cubic LiI
functional: DFT (PBEsol)
Poisson's ratio (Voigt–Reuss–Hill average): 0.229
polycrystalline longitudinal sound velocity: 3.140 km/s
transverse elastic wave velocity in the polycrystal: 1.862 km/s
Θ$_{D}$ (elastic): 208.1 K
expt.: Poisson's ratio = 0.261 (rock salt, single crystal, 295 K, Hill average of single-crystal constants, ultrasonic pulse), longitudinal speed of sound = 2.844 km/s (NaCl structure, polycrystal, derived from elastic constants and density, VRH average), transverse speed of sound = 1.608 km/s (isotropic speed), Debye temperature = 178 K (rocksalt, from elastic constants, low-temperature limit)